Q: What does HSE06 give for orthorhombic Ti2MoAlN2 (No. 44) (12 GPa)?
A: The computed band gap is 0.0 eV.

Task: estimate the HSE06 result for Ga on P's site in zinc-blende GaP (F-43m).
Answer: zero phonon line (electron capture at charge 0) 1.32 eV, relaxation energy (electron capture at charge 0) 0.35 eV, mean phonon energy (electron capture at charge 0) 30 meV, lower bound on the Huang Rhys factor (electron capture at charge 0) 11.7, classical barrier to nonradiative capture (electron capture at charge 0) 0.68 eV and emission peak if radiative (electron capture at charge 0) 0.97 eV

Q: What does r2SCAN shifted to the HSE06 gap give for SrMoO3(HAsO4)·H2O (C2/c)?
A: The refractive index at 589 nm (at 15° from a) is 1.74, the refractive index at 589 nm (at 11° from c) is 1.91 and the refractive index at 589 nm (along b) is 1.94.

Task: estimate the r2SCAN+rVV10 result for monoclinic Na3Y2PuTe6 (No. 12).
Answer: energy above hull 0.0 meV/atom, cohesive energy 4.07 eV/atom, density 5.51 g/cm³ and formation energy with spin-orbit coupling -1.492 eV/atom

Q: What does r2SCAN+U give for monoclinic Bi7Ni4AsO24 (No. 13)?
A: The volume is 12 Å³ per atom.

Q: What does r2SCAN+rVV10 give for monoclinic technetium(III) chloride (No. 12) (remark: may be too low, without LO-TO splitting)?
A: The highest phonon frequency is 391 cm-1.

Q: What does r2SCAN give for orthorhombic La7PN5 (No. 63)?
A: The shear modulus is 48.8 GPa, the Young's modulus is 126 GPa, the Poisson ratio is 0.29, the density is 6.63 g/cm³, the hydrostatic bulk modulus is 98.2 GPa and the universal anisotropy index is 0.08.

Q: What does PBEsol give for trigonal Ga6P2AsSb3 (No. 156) (uniaxial strain ε = +1.2% along [0001])?
A: The computed band gap is 0.0 eV.

Q: What does PBEsol give for orthorhombic V2MoO8 (No. 35) ((001)-plane biaxial strain: +2%)?
A: The lowest optical phonon at the zone centre (negative if imaginary) is -192.4 cm⁻¹.

Task: estimate the PET-MAD-S 1.6 (machine-learned potential) result for orthorhombic IrAl7 (No. 65) (remark: without LO-TO splitting).
Answer: highest zone-center phonon 368 cm⁻¹

Task: estimate the r2SCAN+rVV10 result for amorphous ZrO2-HfO2-Al2O3 (molar ratio 59.7:29.8:10.5) (remark: a learned potential made the glass).
Answer: density 6.27 g/cm³

Q: What does HSEsol give for tetragonal ordered Ca4Sn0.5Ge0.5P (No. 139) (3 GPa)?
A: The lowest optical phonon at the zone centre (negative if imaginary) is 78.64 cm⁻¹.

Q: What does r2SCAN + SOC give for holes in ZnAl2Te3Se (P1)?
A: The highest power factor over relaxation time (300 K) is 12 ×10¹⁰ W/(m K² s), the highest power factor over relaxation time (600 K) is 32 ×10¹⁰ W/(m K² s) and the highest power factor over relaxation time (900 K) is 47 ×10¹⁰ W/(m K² s).

In the lab, C12H8O4N2 (P-1) shows a volume of 9.78 Å³/atom (298 K, diffraction).
Task: estimate the r2SCAN+rVV10 result for triclinic C12H8O4N2 (No. 2).
Answer: volume 9 Å³ per atom

Task: estimate the PBEsol result for hexagonal MnPtGa (P63/mmc).
Answer: formation energy -0.4 eV per atom

Q: What does r2SCAN give for rhombohedral Rb2Zn3RuF12 (No. 166)?
A: The electron effective mass is 34.00 electron masses.

Q: What does HSE06 give for monoclinic trizinc diphosphate (No. 5)?
A: The magnetic moment is 0.0 μB per atom.

Task: estimate the r2SCAN result for trigonal Hf2CrN3 (No. 164).
Answer: density of states within about 0.4 eV of the Fermi level 0.277 states/eV per atom, spin polarisation near the Fermi level -21.66 % and largest spin moment on one atom 2.218 μB

Task: estimate the r2SCAN result for hexagonal Mg4IrPdSi2 (No. 187).
Answer: mean phonon frequency (Mg) 244 cm-1, mean phonon frequency (Ir) 121 cm-1, mean phonon frequency (Pd) 134 cm-1 and mean phonon frequency (Si) 283 cm-1

Task: estimate the HSE06 result for rhombohedral Cu4SnP10 (No. 160).
Answer: computed least direct gap 1.45 eV and computed band gap with spin-orbit coupling 0.95 eV

Q: What does r2SCAN give for FeIr2Pt (I-4m2)?
A: The shear modulus is 141 GPa, the Young's modulus is 365 GPa, the Poisson ratio is 0.29, the density is 18.8 g/cm³, the hydrostatic bulk modulus is 289 GPa and the universal anisotropy index is 0.45.

Q: What does r2SCAN give for an orthorhombic Sc3FeC4(1 0 1) slab (No. 71) (terminated by a half layer of Sc over Sc and 2 C)?
A: The surface energy is 2.2 J/m².

Q: What does r2SCAN+rVV10 with HSE06 band edges give for F-43m GaP(100) on I-4 ZnAl2Se4(100)?
A: The valence offset (film less substrate) is 0.60 eV and the conduction offset (film less substrate) is -0.42 eV.

Task: estimate the r2SCAN result for monoclinic ordered Na4In0.5Ga8.5N21 (No. 6).
Answer: formation energy -0.3 eV per atom